First-principles data

compound, symmetry, experiment, functional, result
fresnoite (Ba2TiSi2O8), -, -, HSE06 hybrid DFT, computed Eg (direct) 5.93 eV
molybdenum(VI) oxide (MoO3), #176, "MoO3 (orthorhombic alpha-MoO3, Pnma): smallest direct gap = 3.2 eV (nanostructure, diffuse reflectance spectroscopy)", HSE06 hybrid DFT, computed Eg (direct) 4.42 eV
B2 NaCl, Pm-3m, "NaCl (Fm-3m): band gap = 8.8 eV (single crystal, approximate, from Wannier-Mott exciton series limit)", HSE06 hybrid DFT, computed Eg (direct) 5.99 eV
MgHfN2, #141, -, HSE06 hybrid DFT, computed Eg (direct) 1.78 eV
Y3O4Br, Cmcm, -, HSE06 hybrid DFT, computed Eg (direct) 5.82 eV; crystallographic density Dx 4.95 g cm⁻³; energy relative to the most stable decomposition products 0 meV per atom
Rb2PdSe2, #71, -, HSE06 hybrid DFT, computed Eg (direct) 2.45 eV
Na2V3O6F5, Cc, -, HSE06 hybrid DFT, computed Eg (direct) 3.65 eV
Rb2SrSb2O7, #139, -, HSE06 hybrid DFT, computed Eg (direct) 2.57 eV
Cs2Mg3Sn3O10, #12, -, r2SCAN meta-GGA, computed Eg (direct) 2.98 eV
2H-BaCoO3, P63/mmc, -, r2SCAN+U, computed Eg (direct) 1.44 eV
CsLiSnAs2, #119, -, HSE06 hybrid DFT, computed Eg (direct) 0.75 eV
CuSi2P3, #44, -, HSE06 hybrid DFT, computed Eg (direct) 0.26 eV